Crystal; Space group; System; Theory; Remark; Result; measured
TiNi2LiO6; R3; -; r²SCAN; -; "site magnetic moment (max.) 1.81 μ_B; magnetization 0.38 T"; -
AlBN2; R3m; (11-20) biaxial strain, ε = -3%; GGA-PBEsol; -; volume per atom 8 Å3/atom; -
Nb3Sb; Pm-3n; -; revPBE; -; enthalpy of formation -0.3 eV/atom; -
CuAu-ordered AlGaAs2; P-4m2; -; GFN1-xTB (tight binding); -; bulk elastic modulus 62 GPa; -
CsAsH2; Amm2; -; r2SCAN+rVV10; -; volume per atom 23 Å3/atom; -
AlIn3P4; P3m1; -; HSE06; -; theoretical minimum direct band gap 1.983 eV; AlIn3P4 (alloy, P63mc): band gap 2.05 eV (nanostructure, 300 K, cathodoluminescence)
ZnCN2 (zinc cyanamide); I-42d; -; HSE06; -; enthalpy of formation -0.1 eV/atom; -
Mo2FeB2; Immm; -; r²SCAN; -; magnetic moment per atom 0.0 μ_B/atom; -
Tl3CoCl5; P2221; -; r2SCAN+U; -; "site magnetic moment (max.) 2.58 μ_B; magnetization 0.00 T; min(E_non-FM) − E_FM -12 meV per magnetic atom"; -
RbSbF6; R-3; -; r²SCAN; without LO-TO splitting; highest Γ-point phonon frequency 638 1/cm; -
BiF5 (bismuth pentafluoride); C2221; -; r2SCAN+D4; -; "calculated density 5.85 g/cm3; formation energy ΔE_cp relative to the most competing phases 8 meV/atom"; BiF5 (tetragonal, I4/m): density 5.4 g/cm³
AlI4; P21; -; rev-vdW-DF2; -; magnetic moment per atom 0.0 μ_B/atom; -
NaBO2; Cmc21; -; HSE06; -; theoretical lowest direct bandgap 6.15 eV; -
Ti2AlN; P63/mmc; +1% biaxial strain in the (0001) plane; GGA-PBEsol; doubtful; "phonon-induced electrical resistivity parallel to the basal plane at room temperature 16.81 μΩ·cm; phonon-limited electrical resistivity ρ_c at room temperature 22.20 μΩ·cm; λ_ep 0.264; mean free path of electrons at room temperature 8.528 nm"; "unstrained Ti2AlN (MAX phase, P63/mmc): resistivity 35.002 μΩ cm (polycrystal, conductivity of a pellet); unstrained Ti2AlN (P63/mmc): resistivity 39 μΩ cm (295 K)"
AuKC3; P-3m1; -; r2SCAN+rVV10; -; enthalpy of formation -0.1 eV/atom; -
Hg2SbF7; C2/m; -; HSE06; -; theoretical lowest direct bandgap 2.73 eV; -
body-centered cubic tungsten; -; (001) biaxial strain, ε = -3%; GGA-PBEsol; -; "resistivity–mean free path product in the basal plane 6.821 10⁻¹⁶ Ω m²; out-of-plane (c-axis) ρλ product 7.047 10⁻¹⁶ Ω m²; E(ε) − E(0) 55.94 meV/atom; ⟨σ_∥⟩ (tension positive) -19.93 GPa"; -
WC/HfO2 (2.1 nm)/SiO2 (0.5 nm) with 1 Sc in the cap plane and 3 C in the oxygen plane; -; -; PBEsol interface line-up with HSE06 oxide band edges; -; effective work function of the gate electrode (Φ_m,eff) 4.73 eV; -
Ni2Fe5(100) surface; C2/m; d_slab = 8.2 Å; GGA-PBEsol; -; "electronic DOS in a window of about ±0.2 eV centered on the Fermi energy 1.129 states/eV per atom; spin polarization P close to the Fermi level -44.89 %; largest local spin magnetic moment μ_spin 2.609 μ_B"; -
SnHg2F6; P-1; -; HSE06; -; theoretical lowest direct bandgap 3.91 eV; -
TaOsLi2O6; R3; -; r²SCAN; -; "site magnetic moment (max.) 1.28 μ_B; magnetization 0.00 T; min(E_non-FM) − E_FM -79 meV per magnetic atom"; -
2H-tungsten disulfide; -; -; AM05; doubtful: it includes the strain energy of another functional's geometry; enthalpy of formation -1.0 eV/atom; formation enthalpy -259.4 kJ/mol (thermochemical tables)
Ta2SiTe2; P63/mmc; -; a learned potential, on a structure that the potential relaxed and DFT didn't; -; "MLIP-relaxed volume (no DFT relaxation) 21.93 Å3/atom; MLIP formation energy (MLIP-relaxed structure, no DFT relaxation) -0.283 eV/atom; MLP-predicted formation energy with respect to competing phases for a structure relaxed by the MLP only, without DFT 258 meV/atom"; -
HfZrC2; P4/mmm; -; GGA-PBE; -; "electronic DOS in a window of about ±0.4 eV centered on the Fermi energy 0.151 states/eV per atom; mixing energy relative to ZrC and HfC in the Fm-3m structure 1.686 meV/atom"; -